r2SCAN meta-GGA predicts that AgSbKr2Cl6 [Fm-3m] has an average volume per atom of 27.7 Å³/atom.

GGA-PBEsol gives Mg₂ScNbO₆ [R3, no. 146] an average volume per atom of 10.9 Å³/atom.

r2SCAN meta-GGA gives Ta₃TiC₄ [Cmmm, no. 65] an average volume per atom of 10.9 Å³/atom.

PET-OMat-S (machine-learned potential) predicts that TiRu₂Cu [P4/mmm, no. 123] has an average volume per atom of 13.7 Å³/atom.

GGA-PBEsol predicts that Ni₂TlS₂ [I4/mmm, no. 139] has an average volume per atom of 17.3 Å³/atom. As measured, it has a volume of 18.36 Å³/atom (diffraction).

MACE-MPA-0+D3(BJ) (machine-learned potential) predicts that 1T-stannic selenide has an average volume per atom of 25.8 Å³/atom. Experimentally, SnSe2 (P-3m1) has a volume of 25.74 Å³/atom (diffraction).

r2SCAN+U gives nickel(III) oxide hydroxide (NiO(OH)) [P2₁, no. 4] an average volume per atom of 8.3 Å³/atom.

r2SCAN meta-GGA gives OsRh₂Ir₂ [I4/mmm, no. 139] an average volume per atom of 14.0 Å³/atom.

r2SCAN+rVV10 predicts that Sr₃Nb₂O₇ [I4/mmm, no. 139] has an average volume per atom of 13.9 Å³/atom.

r2SCAN meta-GGA predicts that LuYS₃ [Cmcm, no. 63] has an average volume per atom of 22.0 Å³/atom.

GGA-PBEsol predicts that titanium orthosilicate (TiSiO₄) [I4̄m2, no. 119] (+2.4% uniaxial strain parallel to [110]) has an average volume per atom of 10.1 Å³/atom.

HSE06+D3 predicts that Sr₂H₂S₃ [P3̄m1, no. 164] has an average volume per atom of 22.6 Å³/atom.

GGA-PBEsol gives LuPdAl [P6̄2m, no. 189] an average volume per atom of 18.6 Å³/atom.

r2SCAN meta-GGA predicts that CaGe2 [P63mc] has an average volume per atom of 23.4 Å³/atom.

GGA-PBE gives zirconium(IV) silicate (ZrSiO₄) [I4̄m2, no. 119] an average volume per atom of 11.7 Å³/atom. In experiments on ZrSiO4 (I41/amd), the volume is 10.94 Å³/atom (diffraction).

r2SCAN+rVV10 predicts that NaAgSb₂O₆ [R3, no. 146] has an average volume per atom of 13.2 Å³/atom.